We ran r2SCAN+rVV10 shifted to the HSE06 gap on Tl2NpSnS4 (P2/m) and found that its long-wavelength refractive index is 3.06, its optical permittivity ε_opt is 9.35, its RI at 589 nm is 3.28, its birefringence in the long-wavelength limit is 0.217, its birefringence Δn at 589 nm is 0.126 and its direct-transition absorption onset at α = 1 × 10⁴ cm⁻¹ is 1.30 eV.
When cubic Cs3TeO4Cl (No. 215) is calculated with r2SCAN+rVV10 shifted to the HSE06 gap, the long-wavelength refractive index is 1.61, the optical permittivity ε_opt is 2.59, the RI at 589 nm is 1.63, the constringence is 41, the direct-transition absorption onset at α = 1 × 10⁴ cm⁻¹ is 5.23 eV and the theoretical blueshift of the absorption onset from the bandgap is 0.32 eV.
We ran r2SCAN+rVV10 shifted to the HSE06 gap on rhombohedral Y7FeCl12 (No. 148) and found that its long-wavelength refractive index is 2.72, its optical permittivity ε_opt is 7.42, its RI at 589 nm is 2.54, its birefringence in the long-wavelength limit is 0.456, its birefringence Δn at 589 nm is 0.273 and its direct-transition absorption onset at α = 1 × 10⁴ cm⁻¹ is 0.57 eV.
When rhombohedral Bi3Zn2Ta3O14 (No. 166) is calculated with r2SCAN shifted to the HSE06 gap, the long-wavelength refractive index is 2.35, the optical permittivity ε_opt is 5.54, the RI at 589 nm is 2.45, the birefringence in the long-wavelength limit is 0.081, the birefringence Δn at 589 nm is 0.099 and the constringence is 19.
We ran r2SCAN+rVV10 shifted to the HSE06 gap on CdZnMnTe3 (Imm2) and found that its long-wavelength refractive index is 2.66, its optical permittivity ε_opt is 7.07, its RI at 589 nm is 2.97, its birefringence in the long-wavelength limit is 0.017, its birefringence Δn at 589 nm is 0.029 and its direct-transition absorption onset at α = 1 × 10⁴ cm⁻¹ is 2.34 eV.
We ran r2SCAN shifted to the HSE06 gap on tetragonal Ga2SiSe (No. 122) and found that its long-wavelength refractive index is 3.21, its optical permittivity ε_opt is 10.3, its RI at 589 nm is 3.95, its birefringence in the long-wavelength limit is 0.055, its birefringence Δn at 589 nm is 0.273 and its direct-transition absorption onset at α = 1 × 10⁴ cm⁻¹ is 1.90 eV.
When SiSb2 (Pbam) is calculated with r2SCAN+rVV10 shifted to the HSE06 gap, the long-wavelength refractive index is 4.01, the optical permittivity ε_opt is 16.1, the RI at 589 nm is 5.27, the birefringence in the long-wavelength limit is 0.075, the birefringence Δn at 589 nm is 0.624 and the direct-transition absorption onset at α = 1 × 10⁴ cm⁻¹ is 0.95 eV.
We ran r2SCAN shifted to the HSE06 gap on K3AgO2 (Ibam) and found that its long-wavelength refractive index is 1.86, its optical permittivity ε_opt is 3.45, its RI at 589 nm is 1.93, its birefringence in the long-wavelength limit is 0.033, its birefringence Δn at 589 nm is 0.035 and its constringence is 16.
When tetragonal LiPbSb (No. 129) is calculated with r2SCAN+rVV10 shifted to the HSE06 gap, the long-wavelength refractive index is 6.07, the optical permittivity ε_opt is 36.8, the RI at 589 nm is 4.15, the birefringence in the long-wavelength limit is 1.182, the birefringence Δn at 589 nm is 4.544 and the direct-transition absorption onset at α = 1 × 10⁴ cm⁻¹ is 1.18 eV.
We ran r2SCAN shifted to the HSE06 gap on rhombohedral FrPoF6 (No. 166) and found that its long-wavelength refractive index is 1.56, its optical permittivity ε_opt is 2.45, its RI at 589 nm is 1.59 and its birefringence in the long-wavelength limit is 0.004.
When monoclinic PtTe2F (No. 12) is calculated with r2SCAN shifted to the HSE06 gap + SOC, the long-wavelength refractive index is 4.19, the optical permittivity ε_opt is 17.5, the RI at 589 nm is 4.21, the birefringence in the long-wavelength limit is 1.524, the birefringence Δn at 589 nm is 1.097 and the direct-transition absorption onset at α = 1 × 10⁴ cm⁻¹ is 0.55 eV.
When AcCrSbO6 (Cc) is calculated with r2SCAN+U shifted to the HSE06 gap, the long-wavelength refractive index is 2.00, the optical permittivity ε_opt is 3.99, the RI at 589 nm is 2.06, the birefringence in the long-wavelength limit is 0.074, the birefringence Δn at 589 nm is 0.090 and the constringence is 17.
We ran r2SCAN+U shifted to the HSE06 gap on monoclinic Ba2V3F10 (No. 12) and found that its long-wavelength refractive index is 1.58, its optical permittivity ε_opt is 2.51, its RI at 589 nm is 1.60, its birefringence in the long-wavelength limit is 0.011, its birefringence Δn at 589 nm is 0.012 and its constringence is 59.
When tetragonal Na2BaCrO4 (No. 121) is calculated with r2SCAN+U shifted to the HSE06 gap, the long-wavelength refractive index is 1.82, the optical permittivity ε_opt is 3.29, the RI at 589 nm is 1.85, the birefringence in the long-wavelength limit is 0.000, the birefringence Δn at 589 nm is 0.003 and the constringence is 29.
When monoclinic KBeSbSe3 (No. 11) is calculated with r2SCAN+rVV10 shifted to the HSE06 gap, the long-wavelength refractive index is 2.68, the optical permittivity ε_opt is 7.17, the RI at 589 nm is 3.11, the birefringence in the long-wavelength limit is 0.459, the birefringence Δn at 589 nm is 0.825 and the direct-transition absorption onset at α = 1 × 10⁴ cm⁻¹ is 2.27 eV.
We ran r2SCAN+rVV10 shifted to the HSE06 gap on rhombohedral TlPbSeCl (No. 160) and found that its long-wavelength refractive index is 2.76, its optical permittivity ε_opt is 7.62, its RI at 589 nm is 3.12, its birefringence in the long-wavelength limit is 0.039, its birefringence Δn at 589 nm is 0.000 and its direct-transition absorption onset at α = 1 × 10⁴ cm⁻¹ is 1.77 eV.
We ran r2SCAN shifted to the HSE06 gap on orthorhombic AgCu2F8 (No. 23) and found that its long-wavelength refractive index is 2.06, its optical permittivity ε_opt is 4.25, its RI at 589 nm is 2.54, its birefringence in the long-wavelength limit is 0.398, its birefringence Δn at 589 nm is 0.941 and its direct-transition absorption onset at α = 1 × 10⁴ cm⁻¹ is 2.21 eV.
We ran r2SCAN shifted to the HSE06 gap + SOC on cubic perovskite RbPbF3 (Pm-3m) and found that its long-wavelength refractive index is 1.69, its optical permittivity ε_opt is 2.85, its RI at 589 nm is 1.75, its direct-transition absorption onset at α = 1 × 10⁴ cm⁻¹ is 2.81 eV, its theoretical blueshift of the absorption onset from the bandgap is 0.07 eV and its direct-transition absorption onset at α = 10 × 10⁴ cm⁻¹ is 4.34 eV.
When triclinic C32H24N2O14Rh2 (No. 2) is calculated with r2SCAN+rVV10 shifted to the HSE06 gap, the long-wavelength refractive index is 1.79, the optical permittivity ε_opt is 3.21, the RI at 589 nm is 1.88, the birefringence in the long-wavelength limit is 0.286, the birefringence Δn at 589 nm is 0.364 and the direct-transition absorption onset at α = 1 × 10⁴ cm⁻¹ is 2.29 eV.
We ran r2SCAN shifted to the HSE06 gap on pyrochlore Er2Ti2O7 (remark: 4f levels left out) and found that its long-wavelength refractive index is 2.18, its optical permittivity ε_opt is 4.76, its RI at 589 nm is 2.25, its constringence is 25, its direct-transition absorption onset at α = 1 × 10⁴ cm⁻¹ is 4.50 eV and its theoretical blueshift of the absorption onset from the bandgap is 0.02 eV.
When triclinic C10H15N9Zn (No. 2) is calculated with r2SCAN+rVV10 shifted to the HSE06 gap, the long-wavelength refractive index is 1.79, the optical permittivity ε_opt is 3.19, the RI at 589 nm is 1.84, the birefringence in the long-wavelength limit is 0.336, the birefringence Δn at 589 nm is 0.377 and the constringence is 18.
We ran r2SCAN+rVV10 shifted to the HSE06 gap on monoclinic SbPF6 (No. 6) and found that its long-wavelength refractive index is 1.56, its optical permittivity ε_opt is 2.42, its RI at 589 nm is 1.57, its birefringence in the long-wavelength limit is 0.033, its birefringence Δn at 589 nm is 0.038 and its constringence is 42.
We ran r2SCAN+U shifted to the HSE06 gap on rhombohedral Li3CoGa3O8 (No. 166) and found that its long-wavelength refractive index is 2.03, its optical permittivity ε_opt is 4.12, its RI at 589 nm is 2.11, its birefringence in the long-wavelength limit is 0.159, its birefringence Δn at 589 nm is 0.188 and its constringence is 16.
We ran r2SCAN+rVV10 shifted to the HSE06 gap on tetragonal BaAl2S4 (No. 125) and found that its long-wavelength refractive index is 2.06, its optical permittivity ε_opt is 4.24, its RI at 589 nm is 2.11, its birefringence in the long-wavelength limit is 0.036, its birefringence Δn at 589 nm is 0.039 and its constringence is 27.
We ran r2SCAN shifted to the HSE06 gap on monoclinic GdAg2O4 (No. 15) and found that its long-wavelength refractive index is 2.77, its optical permittivity ε_opt is 7.70, its RI at 589 nm is 2.43, its birefringence in the long-wavelength limit is 0.276, its birefringence Δn at 589 nm is 0.908 and its direct-transition absorption onset at α = 1 × 10⁴ cm⁻¹ is 1.73 eV.
We ran r2SCAN+rVV10 shifted to the HSE06 gap on triclinic C16H14F6N4O6S2Te2 (No. 2) and found that its long-wavelength refractive index is 2.00, its optical permittivity ε_opt is 4.00, its RI at 589 nm is 2.74, its birefringence in the long-wavelength limit is 0.766, its birefringence Δn at 589 nm is 2.088 and its direct-transition absorption onset at α = 1 × 10⁴ cm⁻¹ is 2.08 eV.
We ran r2SCAN shifted to the HSE06 gap on monoclinic Rb3Ca2PuO6 (No. 12) and found that its long-wavelength refractive index is 1.83, its optical permittivity ε_opt is 3.34, its RI at 589 nm is 1.86, its birefringence in the long-wavelength limit is 0.052, its birefringence Δn at 589 nm is 0.057 and its constringence is 36.
We ran r2SCAN+rVV10 shifted to the HSE06 gap on Tl3La2PuS6 (C2/m) and found that its long-wavelength refractive index is 2.40, its optical permittivity ε_opt is 5.75, its RI at 589 nm is 2.51, its birefringence in the long-wavelength limit is 0.031, its birefringence Δn at 589 nm is 0.045 and its direct-transition absorption onset at α = 1 × 10⁴ cm⁻¹ is 3.41 eV.
When UO2(NO3)2·6H2O (Cmc21) is measured, the refractive index is 1.4967 (at 589 nm). When orthorhombic UO2(NO3)2·6H2O (No. 36) is calculated with r2SCAN+rVV10 shifted to the HSE06 gap, the long-wavelength refractive index is 1.61, the optical permittivity ε_opt is 2.59, the RI at 589 nm is 1.63, the birefringence in the long-wavelength limit is 0.081, the birefringence Δn at 589 nm is 0.092 and the constringence is 42.
As measured, CsTiO(AsO4) (Pna21) has a refractive index of 1.9519 (single crystal, at 660 nm, greatest principal value, 298 K) and a size of the birefringence of 0.07 (at 1064 nm). We ran r2SCAN shifted to the HSE06 gap on orthorhombic CsTiO(AsO4) (No. 33) and found that its long-wavelength refractive index is 1.89, its optical permittivity ε_opt is 3.56, its RI at 589 nm is 1.93, its birefringence in the long-wavelength limit is 0.054, its birefringence Δn at 589 nm is 0.064 and its constringence is 27.
When rhombohedral Ba2SrTeO6 (No. 148) is calculated with r2SCAN shifted to the HSE06 gap, the long-wavelength refractive index is 1.87, the optical permittivity ε_opt is 3.49, the RI at 589 nm is 1.90, the birefringence in the long-wavelength limit is 0.012, the birefringence Δn at 589 nm is 0.013 and the constringence is 47.
When tetragonal Li2TlTaS4 (No. 121) is calculated with r2SCAN shifted to the HSE06 gap, the long-wavelength refractive index is 2.39, the optical permittivity ε_opt is 5.72, the RI at 589 nm is 2.60, the birefringence in the long-wavelength limit is 0.063, the birefringence Δn at 589 nm is 0.129 and the constringence is 7.1.